At the r2SCAN+rVV10 level, SrMg5Sb4 (space group P-3m1) shows a F_vib(50 K) of 27 meV atom⁻¹, a F_vib(100 K) of 22 meV atom⁻¹, a F_vib(200 K) of 1 meV atom⁻¹, a F_vib(298 K) of -33 meV atom⁻¹, a F_vib(600 K) of -177 meV atom⁻¹ and a F_vib(1000 K) of -428 meV atom⁻¹.
At the BLYP level, zircon-type O4ScV (space group I41/amd) (at 8 GPa) shows a calculated Eg^dir of 2.829 eV. As measured, O4ScV (I41/amd) at ambient pressure has an optical gap of 3.49 eV (77 K, lowest band of the luminescence excitation spectrum).
According to HSE06, Tl2MgMnF6 (space group Fm-3m) has a highest Mn on-site moment magnitude within atom-centered spheres of 4.31 μ_B.
According to r²SCAN, LiSc2Pt2 (space group Immm) has an E_form of -1.04 eV/atom.
At the PBEsol level, OSc3 (space group P6322) shows a calculated band gap of 0.00 eV.
At the r2SCAN+rVV10 level, C15H12F2O2 (space group P-1) shows an electron effective mass along the b axis of 5.0 mₑ and an electron effective mass along a direction 11° from [100] of 27 mₑ.
According to r²SCAN, Au2HfIn3IrZr2 (space group Amm2) has an avg. Bader charge (Hf) of 1.73 e, an avg. Bader charge (Zr) of 1.66 e, an avg. Bader charge (Ir) of -1.83 e, an avg. Bader charge (Au) of -1.93 e and an avg. Bader charge (In) of 0.22 e.
At the PET-OMat-S (machine-learned potential) level, B1 BaTe (remark: without LO-TO splitting) shows a highest phonon wavenumber at q = 0 (without LO–TO splitting) of 87 1/cm.
At the r²SCAN level, DyHg2 (space group P6/mmm) shows an unscreened plasma frequency of 5.51 eV, a √⟨v_F²⟩ of 7.35 ×10⁵ m/s, a product of resistivity and mean free path of 12.6 ×10⁻¹⁶ Ω m², a lowest plasma frequency ωp of 4.77 eV, a maximum plasma energy ħω_p of 6.76 eV and a product of bulk resistivity and mean free path (ρ0λ) along the optimal axis of 8.27 ×10⁻¹⁶ Ω m².
At the OFR2 level, ScZn6Zr (space group P-6m2) (remark: doubtful: it includes the strain energy of another functional's geometry) shows an E_form of -0.31 eV/atom.
At the r²SCAN level, Ge2SiSn (space group I-42d) (at 600 K) shows a median mean free path Λ of thermal energy carriers of 190 nm, a median vg of heat-carrying phonons of 2.5 km s⁻¹ and a median heat-carrier lifetime of 61 ps.
At the r2SCAN+rVV10 level, BiPbS3Tl (space group P21/m) shows a minimum Bi–S interatomic distance of 2.82 Å, a minimum Pb–S interatomic distance of 2.83 Å and a minimum Tl–S interatomic distance of 3.15 Å.
At the r²SCAN level, Sc4PtCu3 (space group P4/mmm) shows a reflectivity (450 nm) of 26 %, a reflectivity (550 nm) of 38 %, a reflectivity (633 nm) of 51 % and a reflectivity (650 nm) of 53 %.
At the r²SCAN level, Ta6Mo5Mn (space group Immm) shows a principal EFG component Vzz at the Mn site of 0.35 ×10²¹ V/m², an EFG asymmetry (Mn) of 0.49, a size of the Mn NMR quadrupolar coupling CQ of 2.78 MHz and a highest zero-field quadrupole resonance frequency of the Mn nuclei of 0.801 MHz.
According to PBEsol, TiVGa (space group P63/mmc) has a ρ of 6.50 g/cc, an energy above the convex hull of competing phases of 20 meV atom⁻¹ and a DOS(EF) of 0.51 per eV per atom.
According to r2SCAN, for the best-conducting or the mean polarisation, MoTi2Zr2 (space group R-3m) (remark: above a zero of ε1 at 1.26 eV that is too damped to count) has an energy of the first plasmon for the polarisation of highest conductivity or averaged over polarisations of 13.68 eV.